Computed values

Within hybrid DFT (HSE06), layered perovskite distrontium ruthenate [I4/mmm] is found to have a Debye temperature of 498 K. In experiments on it, the Debye temperature is 410 K (calorimetric, T^3 term of the specific heat).